At the PBEsol+DMFT level, infinite-layer LaNiO2 ((001) plane strained biaxially by -1.6%) shows an electronic specific-heat coefficient γ of 19.188 mJ/(mol K²).
According to DFT-r2SCAN, Ba2Au4Ge3Bi in P-4m2, no. 115 has a formation energy relative to the convex hull of 56 meV atom⁻¹, a cohesive energy per atom of 3.68 eV per atom, an electronic density of states at the Fermi level N(E_F) of 0.45 per eV per atom, an unenhanced Sommerfeld coefficient γ of 10.7 mJ/(mol K²), a volumetric mass density of 10.16 g/cm³ and a formation energy with SOC of -0.516 eV per atom.
At the DFT-r2SCAN level, intermetallic Sc5CuGa4 in P4/mmm, no. 123 shows a formation energy relative to the convex hull of 59 meV atom⁻¹, a cohesive energy per atom of 4.11 eV per atom, an electronic density of states at the Fermi level N(E_F) of 0.56 per eV per atom, an unenhanced Sommerfeld coefficient γ of 13.1 mJ/(mol K²) and a volumetric mass density of 5.14 g/cm³.
At the r2SCAN+rVV10 level, intermetallic Ca2AuBi in Fm-3m, no. 225 shows a C_V at 50 K of 55.2 J/(mol K), a C_V at 100 K of 81.2 J/(mol K), a C_V at 200 K of 94.4 J/(mol K), a C_V at 298 K of 97.2 J/(mol K), a C_V at 600 K of 99.2 J/(mol K) and a C_V at 1000 K of 99.6 J/(mol K).
According to DFT-r2SCAN, YPdP (yttrium palladium phosphide) in P21/m, no. 11 has a formation energy relative to the convex hull of 18 meV atom⁻¹, a cohesive energy per atom of 5.24 eV per atom, an electronic density of states at the Fermi level N(E_F) of 0.11 per eV per atom, an unenhanced Sommerfeld coefficient γ of 0.81 mJ/(mol K²) and a volumetric mass density of 6.99 g/cm³.
At the DFT-r2SCAN level, intermetallic Ba2Pt3CuGa4 in P-4m2, no. 115 shows a formation energy relative to the convex hull of 48 meV atom⁻¹, a cohesive energy per atom of 4.37 eV per atom, an electronic density of states at the Fermi level N(E_F) of 0.51 per eV per atom, an unenhanced Sommerfeld coefficient γ of 12.0 mJ/(mol K²), a volumetric mass density of 9.55 g/cm³ and a formation energy with SOC of -0.712 eV per atom.
According to PBEsol+DMFT, intermetallic TiAl2 in Cmmm, no. 65 ([001], [010] shear strain component = +6.75%) has an electronic specific-heat coefficient γ of 3.243 mJ/(mol K²).
At the DFT-r2SCAN level, intermetallic SrPd2Bi in Pna21, no. 33 shows a formation energy relative to the convex hull of 0.0 meV atom⁻¹, a cohesive energy per atom of 3.75 eV per atom, an electronic density of states at the Fermi level N(E_F) of 0.27 per eV per atom, an unenhanced Sommerfeld coefficient γ of 2.52 mJ/(mol K²), a volumetric mass density of 8.98 g/cm³ and a formation energy with SOC of -0.647 eV per atom.
According to DFT-r2SCAN, MnFeSi in P-62m has a C_V at 50 K of 9.3 J/(mol K), a C_V at 100 K of 31.8 J/(mol K), a C_V at 200 K of 56.7 J/(mol K), a C_V at 298 K of 65.4 J/(mol K), a C_V at 600 K of 72.3 J/(mol K) and a C_V at 1000 K of 73.8 J/(mol K).
According to DFT-r2SCAN, AuIn6Ge2 (gold indium germanide) in P-62m, no. 189 has a formation energy relative to the convex hull of 112 meV atom⁻¹, a cohesive energy per atom of 2.83 eV per atom, an electronic density of states at the Fermi level N(E_F) of 0.38 per eV per atom, an unenhanced Sommerfeld coefficient γ of 8.10 mJ/(mol K²), a volumetric mass density of 8.07 g/cm³ and a formation energy with SOC of 0.004 eV per atom.
At the DFT-r2SCAN level, HfCoNiGa in F-43m shows a formation energy relative to the convex hull of 23 meV atom⁻¹, a cohesive energy per atom of 5.16 eV per atom, an electronic density of states at the Fermi level N(E_F) of 0.20 per eV per atom, an unenhanced Sommerfeld coefficient γ of 1.88 mJ/(mol K²), a volumetric mass density of 11.01 g/cm³ and a formation energy with SOC of -0.512 eV per atom.
At the r2SCAN+rVV10 level, La6SbP2S3 in C2/m shows a formation energy relative to the convex hull of 37 meV atom⁻¹, a cohesive energy per atom of 5.81 eV per atom, an electronic density of states at the Fermi level N(E_F) of 0.37 per eV per atom, an unenhanced Sommerfeld coefficient γ of 10.4 mJ/(mol K²), a volumetric mass density of 5.58 g/cm³ and a formation energy with SOC of -2.099 eV per atom.
According to DFT-r2SCAN, intermetallic ScMg2 in I41/amd, no. 141 has a formation energy relative to the convex hull of 20 meV atom⁻¹, a cohesive energy per atom of 2.50 eV per atom, an electronic density of states at the Fermi level N(E_F) of 0.77 per eV per atom, an unenhanced Sommerfeld coefficient γ of 5.46 mJ/(mol K²) and a volumetric mass density of 2.23 g/cm³.
According to DFT-r2SCAN, intermetallic TiV2Mo5 in I4/mmm, no. 139 has a formation energy relative to the convex hull of 45 meV atom⁻¹, a cohesive energy per atom of 5.37 eV per atom, an electronic density of states at the Fermi level N(E_F) of 0.71 per eV per atom, an unenhanced Sommerfeld coefficient γ of 13.36 mJ/(mol K²) and a volumetric mass density of 8.75 g/cm³.
According to PBEsol+DMFT, intermetallic Ru3RhPt2 in P3m1, no. 156 has an electronic specific-heat coefficient γ of 17.430 mJ/(mol K²).
According to r2SCAN+U, Ca2NiPtO6 (calcium nickel platinum oxide) in P21/c, no. 14 has a vibrational contribution to the entropy at 50 K of 11 J/(mol K), a vibrational contribution to the entropy at 100 K of 48 J/(mol K), a vibrational contribution to the entropy at 200 K of 133 J/(mol K), a vibrational contribution to the entropy at 298 K of 206 J/(mol K), a vibrational contribution to the entropy at 600 K of 360 J/(mol K) and a vibrational contribution to the entropy at 1000 K of 483 J/(mol K).
According to PET-OMAD-S (machine-learned potential), MgSiO3 in R32, no. 155 has a frequency of the lowest Γ-point optical mode (negative values denote imaginary frequencies) of 220.1 cm-1, a linear CTE α_avg (300 K) of 6.724 ppm/°C, an α_⊥c(300 K) of 8.167 ppm/°C, an α_c at 300 K of 3.838 ppm/°C, a Grüneisen γ(300 K) of 1.373 and an isobaric heat capacity C_p at T = 300 K of 81.45 J/(mol K). In experiments on MgSiO3 (Pbca), the linear thermal expansion coefficient is 13 10⁻⁶/K (along c, 293 to 1094 K, powder X-ray diffraction). In experiments on MgSiO3 (enstatite, Pbca), the Grüneisen parameter is 1.23 (300 K) and the heat capacity is 82.1 J/(mol K) (298 K). In experiments on MgSiO3 (phase not stated), the linear thermal expansion coefficient is 10.8 10⁻⁶/K (mean over a temperature range). In experiments on MgSiO3 (steatite), the linear thermal expansion coefficient is 10.77 10⁻⁶/K (298 to 1273 K).
At the DFT-r2SCAN level, HfRhIrSn in F-43m shows a formation energy relative to the convex hull of 120 meV atom⁻¹, a cohesive energy per atom of 6.25 eV per atom, an electronic density of states at the Fermi level N(E_F) of 0.44 per eV per atom, an unenhanced Sommerfeld coefficient γ of 4.12 mJ/(mol K²), a volumetric mass density of 14.47 g/cm³ and a formation energy with SOC of -0.700 eV per atom.
According to r2SCAN+U+rVV10, AgPbMnBr6 (silver lead manganese bromide) in P312, no. 149 has a formation energy relative to the convex hull of 54 meV atom⁻¹, an electronic density of states at the Fermi level N(E_F) of 0.56 per eV per atom, an unenhanced Sommerfeld coefficient γ of 11.88 mJ/(mol K²), a volumetric mass density of 5.30 g/cm³ and a formation energy with SOC of -0.790 eV per atom.
At the DFT-r2SCAN level, La2Ni3IrGe4 (lanthanum nickel iridium germanide) in P4mm, no. 99 shows a formation energy relative to the convex hull of 37 meV atom⁻¹, a cohesive energy per atom of 5.17 eV per atom, an electronic density of states at the Fermi level N(E_F) of 0.59 per eV per atom, an unenhanced Sommerfeld coefficient γ of 14.0 mJ/(mol K²), a volumetric mass density of 8.83 g/cm³ and a formation energy with SOC of -0.723 eV per atom.
At the DFT-r2SCAN level, intermetallic V3Co2Ga2 in R-3m, no. 166 shows a formation energy relative to the convex hull of 96 meV atom⁻¹, a cohesive energy per atom of 4.37 eV per atom, an electronic density of states at the Fermi level N(E_F) of 0.60 per eV per atom, an unenhanced Sommerfeld coefficient γ of 9.87 mJ/(mol K²) and a volumetric mass density of 7.72 g/cm³.
At the PBEsol+DMFT level, Hf3Fe in Cmcm (+1% biaxial strain in the (001) plane) shows an electronic specific-heat coefficient γ of 10.412 mJ/(mol K²).
According to harmonic phonons (r2SCAN+U, with PBEsol+U's Born charges), Bi2CuO4 in P4/ncc has a vibrational entropy at 298 K (r2SCAN+U) of 179.2 J/(mol K), a C_V at 298 K (harmonic, r²SCAN+U) of 144.2 J/(mol K), a minimum phonon frequency over cell-doubling q-points calculated with r2SCAN+U (negative values indicate imaginary modes) of 28 cm-1, a ratio of upper to lower edge of the lowest phonon band gap (r2SCAN+U, 1 if no gap) of 1, a r2SCAN+U maximum zone-center phonon frequency without the nonanalytic correction of 586 cm-1 and a largest imaginary phonon frequency (r2SCAN+U, reported as negative, 0 if none) of 0 cm-1. In the lab, Bi2CuO4 (P4/ncc) shows a highest zone-centre phonon of 589 cm⁻¹ (film, 700 nm, 295 K, Raman).
At the DFT-r2SCAN level, Sr2Cu3AuSb4 (strontium copper gold antimonide) in P-4m2, no. 115 shows a formation energy relative to the convex hull of 43 meV atom⁻¹, a cohesive energy per atom of 3.40 eV per atom, an electronic density of states at the Fermi level N(E_F) of 0.32 per eV per atom, an unenhanced Sommerfeld coefficient γ of 7.5 mJ/(mol K²), a volumetric mass density of 7.51 g/cm³ and a formation energy with SOC of -0.515 eV per atom.